Computed values

Q: What does PBEsol give for ZrNbMo2Cr4C4 (space group I4mm)?
A: The bulk modulus is 277 GPa.

Task: estimate the r2SCAN result for NiAs-type titanium monoantimonide.
Answer: energy of formation -0.57 eV/atom
In the lab, TiSb (P63/mmc) shows a formation enthalpy of -127 kJ/mol (at 298 K, by direct synthesis calorimetry).

Q: What does r2SCAN give for Nb4Rh (space group Fmmm)?
A: The interband ε2 (3 eV) is 19 and the interband ε2 (5 eV) is 15.

Q: What does r2SCAN give for PdLa3N (space group Pnma, no. 62)?
A: The electrons per atom (filled shells, La 5d) is 1.9, the band centre from the Fermi level (filled shells, La 5d) is -1.85 eV, the electrons per atom (filled shells, La 4f) is 0.2, the band centre from the Fermi level (filled shells, La 4f) is -2.12 eV, the electrons per atom (filled shells, Pd 4d) is 9.2 and the band centre from the Fermi level (filled shells, Pd 4d) is -3.35 eV.

Task: estimate the r²SCAN+rVV10 with HSE06 band edges result for the point defect N_Te in Zn2TeSe (space group Cm, no. 8) (lattice site 2a (0.43 0 0.8), growth environment most favourable for its incorporation).
Answer: formation energy with Fermi level at valence band top (charge 0) 2.60 eV and formation energy with Fermi level at valence band top (charge -1) 2.65 eV

Q: What does HSE06 give for Cr3SnN (space group Pm-3m)?
A: The calculated band gap is 0.00 eV.

Q: What does r²SCAN+rVV10 give for Ag(111) with a Nb5Si3(110) overlayer?
A: The work of separation is 2.69 J/m², the shortest distance across is 2.62 Å and the contact potential is -0.45 eV.

Task: estimate the PBEsol result for Al substituting for Si in Ti3SiN2 (space group P63/mmc) (1 in 8).
Answer: density of states within about 0.4 eV of the Fermi level 0.374 states/eV per atom